At the DFT-PBEsol level, orthorhombic Pb4Ge3Sn (Cmm2) (+3% equibiaxial strain in (100), other strain components zero) shows a DOS within ~0.2 eV of E_F of 0.314 states/eV per atom and an avg. in-plane stress (+ = tension) of 2.291 GPa.
At the DFT-r2SCAN level, the (10-10) surface plane of hexagonal Mo15S19 (P63/m) shows a r2SCAN molecular adsorption energy of H2O of -0.97 eV.
At the HSE06 + SOC level, monoclinic cobalt diarsenide shows a Seebeck coefficient α without doping (third most conductive axis, T = 300 K) of 380 μV K⁻¹, a Seebeck coefficient α without doping (third most conductive axis, T = 600 K) of 210 μV K⁻¹ and a Seebeck coefficient α without doping (third most conductive axis, T = 900 K) of 164 μV K⁻¹.
According to DFT (LDA), orthorhombic FeCuIr4Al8 (Pmmm) (remark: doubtful: it includes the strain energy of another functional's geometry) has an excess enthalpy over a mechanical mixture of P4/mmm FeIr2Al4 and P4/mmm CuIr2Al4 of 0.240 meV per atom.
According to DFT-r2SCAN, LaRhGa2 (P21/m) has an E_form of -0.81 eV atom⁻¹.
At the DFT-r2SCAN level, monoclinic Ca2WO5 (C2) (T/K = 300) shows a κ_lat (a axis) of 5.8 W/mK, a b-direction phonon thermal conductivity k_ph of 4.2 W/mK and a lattice thermal conductivity along the c axis of 6.0 W/mK.
At the DFT-r2SCAN level, the 193Ir nuclear gamma resonance (NGR) spectrum of tetragonal Ir5Pt (P4/mmm) shows an average isomer shift relative to Ir metal of -0.05 mm/s.
At the DFT-r2SCAN level, CaPd2PtB (P4/mmm) shows a total DOS at the Fermi energy calculated with SOC of 0.57 per eV per atom.
At the DFT-HSE06 level, trigonal MgZn2O3 (P3m1) shows a theoretical bandgap of 2.96 eV. In experiments on MgZn2O3 (alloy, P63mc), the band gap is 3.99 eV (film, optical transmission).
At the DFT-r2SCAN level, tetragonal Na2SrSnTe4 (I-42m) shows a lowest q = 0 optical phonon frequency ν_opt (minus sign if imaginary) of 51.55 cm⁻¹.
According to HSEsol, L12 PtNi3 (Pm-3m) ((111)-layered antiferromagnetic order) has a magnetic moment per atom of 0.00 μB per atom. When PtNi3 (Cu3Au type (L1_2), ordered, Pm-3m) is measured, the saturation moment per atom is 0.38 μB (annealed, ordered; extrapolated to 0 K).
According to DFT-r2SCAN, the (1 1 2) surface plane of monoclinic AgCdGaTe3 (Cm) has a γ_surf of 0.28 J/m2.
According to DFT-r2SCAN, monoclinic GdBiO4 (C2/c) has a B/G of 2.35, a longitudinal speed of sound of 4.95 km/s, a speed of sound (transverse waves) of 2.58 km/s, a mean sound speed of 2.88 km/s, a Debye characteristic temperature of 360 K and a κ_ph,min of 0.99 W/mK.
At the DFT-r2SCAN level, orthorhombic Cu2FeGeS4 (Pmn21) shows a principal EFG component V_zz at the Cu site of -1.39 ×10²¹ V/m², a quadrupole asymmetry parameter for copper of 0.51, a magnitude of e²qQ/h at the Cu site of 7.39 MHz, a highest nuclear quadrupole resonance frequency of copper of 3.85 MHz, a principal EFG component V_zz at the Fe site of -12.5 ×10²¹ V/m² and a quadrupole asymmetry parameter for iron of 0.23.
At the r²SCAN with HSE06 band edges level, an In-on-Bi antisite defect (InBi) in orthorhombic BiInO3 (bismuth indate) (Pna21) (remark: further charges may be stable) shows an ε(2-/0) − E_v of 3.16 eV and an E_c − ε(2-/0) of 1.02 eV.
According to DFT-r2SCAN, Ni2In9 (P2/m) has a nearest-neighbour bond length d(Ni–In) of 2.62 Å and a closest In–In contact distance of 3.02 Å.